Calculated properties

Ti5Te4 in #87 / r²SCAN / bulk modulus: 41 GPa
Ca3AlN in #221 / r²SCAN / bulk modulus: 54 GPa
Ni3InSnSe2 in #166 / r²SCAN / bulk modulus: 82 GPa
MgNiZn11 in #12 / r²SCAN / bulk modulus: 94 GPa
ZrP2O6Cl2 in #164 / r2SCAN+D3(BJ) / bulk modulus: 50 GPa
K3Ag3BiP in R3m / SevenNet-0 (machine-learned potential) / bulk modulus: 16 GPa
NaBrO3 in #198 / vdW-DF2 / bulk modulus: 32 GPa [expt.: bulk modulus 29.96 GPa (cubic, single crystal, 298 K, Hill average of single-crystal constants, adiabatic, ultrasonic pulse)]
TaOsIrZn in #216 / r²SCAN / bulk modulus: 279 GPa
MnCo8 in #139 / r²SCAN / bulk modulus: 195 GPa
Sr2LaCu3O7 in Pmmm / r²SCAN / bulk modulus: 133 GPa
ScTa2Ru in Immm / r²SCAN / bulk modulus: 173 GPa
CuCl2 in #14 / r2SCAN+rVV10 / bulk modulus: 25 GPa
zinc-blende GaP in F-43m / optB88-vdW / bulk modulus: 76 GPa [expt.: bulk modulus 87.5 GPa (zinc blende, single crystal, single-crystal XRD in diamond anvil cell)]
Rb3LaY2Te6 in C2/m / r2SCAN+rVV10 / bulk modulus: 30 GPa
Ca7GeN6 in Pbcn / r²SCAN / bulk modulus: 84 GPa
TlI3 in #62 / r2SCAN+rVV10 / bulk modulus: 16 GPa